Simulation summary

When NiAuGa [P4mm, tetragonal] is calculated with r²SCAN+rVV10, the atomic volume is 14 Å³/atom. When gallium antimonate (GaSbO₄) [I4₁md, tetragonal] is calculated with r2SCAN, the atomic volume is 11 Å³/atom. We ran r2SCAN on CaLaIn₂ [P4/mmm, tetragonal] and found that its atomic volume is 30 Å³/atom. When beta-gallia [C2/m, monoclinic] is calculated with LDA, the atomic volume is 10 Å³/atom. Experiment gives Ga2O3 (C2/m) a volume of 10.44 Å³/atom (273 K, diffraction). When Ba₂ScO₃F [P4/nmm, tetragonal] is calculated with vdW-DF-C09, the atomic volume is 16 Å³/atom. We ran N12 on barium metatantalate (BaTa₂O₆) [Pbam, orthorhombic] and found that its atomic volume is 14 Å³/atom. When Y₄Sb₃O₁₂(AsO₄) [C2, monoclinic] is calculated with r2SCAN, the atomic volume is 12 Å³/atom. When LaY₃Rh₃PtSbTe₃ [R3m, rhombohedral] is calculated with r²SCAN+rVV10, the atomic volume is 24 Å³/atom. We ran r²SCAN+D3(BJ) on AcKSe2 [R-3m] (-2% biaxial strain in the (0001) plane) and found that its atomic volume is 33 Å³/atom. When Ba2SrB6O12 [R-3c] is calculated with r2SCAN, the atomic volume is 13 Å³/atom. When BaSrPdAl [R3m, rhombohedral] is calculated with r2SCAN, the atomic volume is 37 Å³/atom. When Hg₅SnSe₄Te₂ [Pmm2, orthorhombic] is calculated with PBEsol, the atomic volume is 25 Å³/atom. We ran AM05 on Ca₂AuCu [Fm3̄m, cubic] and found that its atomic volume is 22 Å³/atom. When ordered Ga₀.₅Al₀.₅N [P4̄m2, tetragonal] (ε_biax = +0.8% in the (001) plane) is calculated with LDA, the atomic volume is 11 Å³/atom. When NaIn₂Bi [Cmcm, orthorhombic] is calculated with r²SCAN+rVV10, the atomic volume is 27 Å³/atom. We ran r2SCAN on Na₂CuInF₈ [P1̄, triclinic] and found that its atomic volume is 13 Å³/atom. When Ba₈SbP₃Br₄ [R3̄m, rhombohedral] is calculated with r²SCAN+rVV10, the atomic volume is 38 Å³/atom. When NaLi₂AuI₄ [I4̄2m, tetragonal] is calculated with r2SCAN, the atomic volume is 36 Å³/atom. We ran MACE-MPA-0 (machine-learned potential) on Ti₂Nb [Cmcm, orthorhombic] and found that its atomic volume is 18 Å³/atom. We ran r2SCAN on Zr₆MnTe₂ [P6̄2m, hexagonal] and found that its atomic volume is 22 Å³/atom. We ran PBEsol on ThCuPO [P4/nmm, tetragonal] (ε_biax = -2% in the (110) plane) and found that its atomic volume is 15 Å³/atom. When MgAg₂GeTe₄ [I4̄2m, tetragonal] is calculated with HSE06, the atomic volume is 32 Å³/atom. When YPt₂Si₂ [Fmmm, orthorhombic] is calculated with r2SCAN, the atomic volume is 17 Å³/atom. We ran r²SCAN+U on BaYCuFeO₅ [P4mm, tetragonal] and found that its atomic volume is 13 Å³/atom. When CsRb₂SrCl₅ [Immm, orthorhombic] is calculated with r²SCAN+rVV10, the atomic volume is 37 Å³/atom. We ran r²SCAN+rVV10 on Pb₆LaO₇Cl [C2/m, monoclinic] and found that its atomic volume is 20 Å³/atom. Experiment gives it a volume of 20.70 Å³/atom (293 K, diffraction). We ran TPSS on ordered Ga₀.₆Al₀.₄P₀.₈As₀.₂ [R3m, rhombohedral] (ε_biax = +1.5% in the (0001) plane) and found that its atomic volume is 22 Å³/atom. We ran r²SCAN+U on Ag₂PbPuCl₈ [P1̄, triclinic] and found that its atomic volume is 28 Å³/atom. We ran r2SCAN on UCoSn [P6̄2m, hexagonal] and found that its atomic volume is 20 Å³/atom. When ZrO2 [Pbcn] is calculated with r2SCAN, the atomic volume is 12 Å³/atom. In the lab, ZrO2 (P21/c) shows a volume of 11.73 Å³/atom (298 K, diffraction). We ran r²SCAN+U on Ru₂VO₅ [P2/c, monoclinic] and found that its atomic volume is 11 Å³/atom. We ran r2SCAN on NaCe₂N₃ [Immm, orthorhombic] and found that its atomic volume is 16 Å³/atom.